Task: estimate the r2SCAN result for Cu4Cd3WS8 (I-4m2, #119).
Answer: formation energy -0.5 eV atom⁻¹

Q: What does PBE give for CaLa2S4 (I-42d, #122)?
A: The atomic volume is 24 Å^3/atom.

Q: What does r2SCAN+rVV10 give for Ge2As2Se5 (P-3m1, #164)?
A: The magnetic moment is 0.0 μB per atom.

Q: What does SCAN give for Ta3Ni (Pm-3m, #221) (lattice parameters set to Mo3Ni values)?
A: The density of states within about 0.2 eV of the Fermi energy is 1.022 states/eV per atom, the Fermi-surface average of vF is 4.268 10⁵ m/s and the largest atomic spin magnetic moment is 0.000 μB.

Q: What does HSE06 give for Rb2PdS6 (P4_2/m, #84)?
A: The calculated energy band gap is 2.0 eV.

Q: What does r2SCAN+rVV10 give for Rb2PbCl6 (Fm-3m)?
A: The mass density is 3.77 g/cc, the signed distance to the hull of all other phases (positive above) is -46 meV atom⁻¹ and the cohesion energy is 3.04 eV atom⁻¹.

Q: What does PBE give for Li2LaReN4 (I-42m, #121)?
A: The mass density is 6.39 g/cc, the signed distance to the hull of all other phases (positive above) is -64 meV atom⁻¹ and the cohesion energy is 5.37 eV atom⁻¹.

Task: estimate the r2SCAN result for Na2O2 (P6_3/mmc, #194).
Answer: mass density 2.65 g/cc and cohesion energy 3.14 eV atom⁻¹
As measured, Na2O2 (hexagonal, P-62m) has a density of 2.55 g/cm³.

Task: estimate the PBEsol result for periclase (MgO) (uniaxial strain ε = +0.8% along [001]) (remark: without LO-TO splitting).
Answer: highest optical phonon frequency at Γ 400 cm^-1
In experiments on unstrained MgO (rocksalt, Fm-3m), the highest zone-centre phonon is 401 cm⁻¹ (powder, IR absorption).

Q: What does PBEsol give for GaAlAs2 (P-4m2, #115) (lattice parameters set to GaAlP2 values) (remark: doubtful)?
A: The mean high-frequency relative permittivity is 10.48 and the long-wavelength index of refraction (isotropic average) is 3.237.

Task: estimate the PET-MAD corrected by r2SCAN result for LaNbO4 (I4_1/amd, #141) (temperature: 1200).
Answer: max(αa, αb, αc) − min(αa, αb, αc) for 300–1200 K (MD, DFT-corrected potential) 13.1 ppm/K and abs(mean αL) over 300–1200 K 4.2 ppm/K

Q: What does anisotropic Eliashberg theory in r2SCAN give for Ti2NbN3 (P63/mmc)?
A: The Tc (anisotropic Eliashberg, r2SCAN) is 5.1 K.

Q: What does PBEsol give for RhGa (P2_13, #198)?
A: The VRH shear modulus G is 74.91 GPa, the modulus of elasticity (Hill average) is 199.3 GPa, the stiffness matrix element C11 is 295.0 GPa, the stiffness matrix element C12 is 146.3 GPa, the stiffness matrix element C44 is 75.30 GPa and the ν_VRH is 0.330.

Q: What does HSE06 give for AgP3H6 (I2_12_12_1, #24)?
A: The calculated energy band gap is 2.7 eV.

Q: What does r2SCANh give for NaCrSe2 (R-3m, #166)?
A: The electronic band gap (r2SCANh hybrid meta-GGA) is 1.55 eV and the Eg,dir − Eg (r2SCANh) is 0.55 eV.

Task: estimate the LDA (VWN) result for wurtzite BeS (P63mc).
Answer: conduction-band effective mass 0.41 m₀